r²SCAN run on Hg2SO4 (dimercury sulfate) in P2/c, no. 13 finished: atomic volume = 16.9 Å^3/atom; vs measured: volume = 16.61 Å³/atom (diffraction)
r²SCAN run on CaMnGe in P4/nmm finished: atomic volume = 21.4 Å^3/atom; vs measured: volume = 21.53 Å³/atom (diffraction)
PBEsol run on Ag1 Al2 Cu1 in P6_3mc, no. 186 finished: atomic volume = 15.1 Å^3/atom
LDA run on infinite-layer LaNiO2 finished: atomic volume = 12.4 Å^3/atom
PET-MAD-S 1.6 (machine-learned potential) run on Hg4Se3Te in R3m, -1.2% biaxial strain in the (11-20) plane finished: atomic volume = 30.8 Å^3/atom
r²SCAN run on ordered In0.25Al0.75P0.5Sb0.5 in Cm, no. 8 finished: atomic volume = 26.1 Å^3/atom
r²SCAN run on Cu1 Ga2 Ir4 Mn1 in P4/mmm, no. 123 finished: atomic volume = 13.5 Å^3/atom
r²SCAN run on Sc0.5Ru0.5Al in Pm-3m, no. 221, disordered solid solution (remark: The cell didn't keep the structure that is given, since its atoms moved up to 1.5 Å from their sites and it was strained by 7%, so its values are those of a distorted form) finished: atomic volume = 16.2 Å^3/atom